1. SrLaAsTe (R3m): HSE06 + spin-orbit coupling a-axis electrical conductivity per relaxation time σ/τ of the undoped material at 600 K 0.00011 ×10¹⁸ per Ω m s, a-axis electrical conductivity per relaxation time σ/τ of the undoped material at 900 K 0.0078 ×10¹⁸ per Ω m s, undoped electrical conductivity over relaxation time along the c axis at 600 K 0.00010 ×10¹⁸ per Ω m s, undoped electrical conductivity over relaxation time along the c axis at 900 K 0.0078 ×10¹⁸ per Ω m s
2. cubic Co₂Nb₄C (No. 227): r2SCAN + spin-orbit coupling magnetic polarization J (spin only) 0.42 T
3. orthorhombic GaRu₃Nb₂ (No. 65): r²SCAN magnitude of e²qQ/h at the Ga site 14.5 MHz, position of the highest-frequency peak in the gallium NQR spectrum 7.35 MHz
4. (101) rutile SnO₂ surface, top layer O, then Sn: r²SCAN O surface-atom displacement along the outward normal, referenced to the slab center 0.02 angstrom
5. rhombohedral Mn₃CoO₈ (No. 166): r2SCAN+U+rVV10 and HSE06 optical dielectric constant 6.89, ε_ionic 6.67, real part of the refractive index 2.62, optical birefringence 1.212, normal-incidence reflectance below the band gap 0.201, high-frequency polarizability α∞ 19.6 Å³ per formula unit
6. P4̄m2 Ga₂AsP (001) [zincblende (100)]/F4̄3m CuBr (100), coincidence cell 2: HSE (remark: not checked against measurements) barrier height for holes going from Ga₂AsP to CuBr 0.88 eV, barrier height for electrons going from CuBr to Ga₂AsP 0.46 eV
7. silicon-tellurium glass (50 at.% Si and 50 at.% Te): r²SCAN (remark: a learned potential made the glass) low-frequency dielectric constant 12.199
8. β-Al0.25Ga1.75O3/β-Ga2O3 on β-Al0.5Ga1.5O3(010): a dielectric-dependent hybrid + spin-orbit coupling (remark: this method failed a lab check: barrier for holes) barrier height for holes going from β-Al₀.₂₅Ga₁.₇₅O₃ to β-Ga₂O₃ 0.023 eV
9. FrAgSnCl2F4 (C2), +1.6% biaxial strain in the (001) plane, other dimensions held: HSE06+BSE Eb^exc of the direct-exciton ground state 2.167 eV
10. Al4TiO8 (C2/m), interstitial O: r2SCAN with HSE06 band edges (+2/+1) charge transition level above the VBM 0.77 eV, (+2/+1) charge transition level below the CBM 3.41 eV, (+1/0) charge transition level above the VBM 1.57 eV, (+1/0) charge transition level below the CBM 2.60 eV, (0/-2) charge transition level above the VBM 2.42 eV, (0/-2) charge transition level below the CBM 1.75 eV
11. hexagonal GaCuHf (No. 186): r²SCAN volume per atom 16.1 A^3/atom
12. CaVP4O12 (C2/c), at 300 K: r2SCAN+U isochoric heat capacity per unit volume 2.00 MJ/(m³ K)
13. orthorhombic CdPd₂Ca₂ (No. 71): MACE-MPA-0 (machine-learned potential) heat of formation -0.67 eV atom⁻¹
14. rock-salt ErSb (No. 225): r²SCAN heat of formation -1.34 eV atom⁻¹; vs measured: formation enthalpy -226.7 kJ/mol (EMF)
15. crystalline MoWC₂/HfO₂ interface: r²SCAN (remark: a learned potential made the glass; this method failed its lab check) effective work function 4.292 eV
16. triclinic C₃₀H₄₈O₂ (No. 2): r2SCAN+rVV10 main component Vzz of the EFG tensor at O 16.8 ×10²¹ V/m², asymmetry parameter of the electric field gradient at O 0.65, magnitude of e²qQ/h at the O site 10.4 MHz, position of the highest-frequency peak in the oxygen NQR spectrum 2.92 MHz
17. monoclinic GaInAuCa (No. 12), at 4.5 GPa: PET-OMat-S (machine-learned potential) volume per atom 21.0 A^3/atom
18. triclinic CdHg₂LiF₈ (No. 2): HSE calculated energy gap 0.00 eV
19. pseudobrookite-type TiAl₂O₅, under uniaxial strain of -2% in the [001] direction: PET-OMAD-S+D3(BJ) (machine-learned potential) strain energy 3.364 meV/atom, uniaxial tensile stress (negative in compression) -5.506 GPa
20. monoclinic TlHCl₄ (No. 15): r2SCAN + spin-orbit coupling spin-splitting energy ΔE (VB) 0.00 meV, valence-band spin-splitting constant 0.00 eV Å, spin-splitting energy ΔE (CB) 0.00 meV, linear spin-splitting coefficient of the conduction band 0.00 eV Å
21. fluorite CaF₂, (Na_Ca–V_F) defect complex: HSE (+1/0) charge transition level above the VBM 0.73 eV, (+1/0) charge transition level below the CBM 8.73 eV, (0/-1) charge transition level above the VBM 8.32 eV, (0/-1) charge transition level below the CBM 1.13 eV, (-1/-2) charge transition level above the VBM 9.25 eV, (-1/-2) charge transition level below the CBM 0.20 eV
22. monoclinic C₄H₁₀Cl₄HfSe₂ (No. 4): r2SCAN+rVV10 calculated lowest direct bandgap 3.76 eV, calculated energy gap including spin-orbit interaction 3.72 eV
23. rhombohedral AgPd₂CoSc₄ (No. 166): r²SCAN plasma frequency ωp 2.87 eV, √⟨v_F²⟩ 3.31 ×10⁵ m/s, ρ0λ product 21.2 ×10⁻¹⁶ Ω m², lowest Drude plasma frequency 2.10 eV, ωp,max 3.19 eV, ρ0λ along the best axis 17.5 ×10⁻¹⁶ Ω m²
24. hexagonal Nb₂MnN₃ (No. 182): r²SCAN heat of formation -1.10 eV atom⁻¹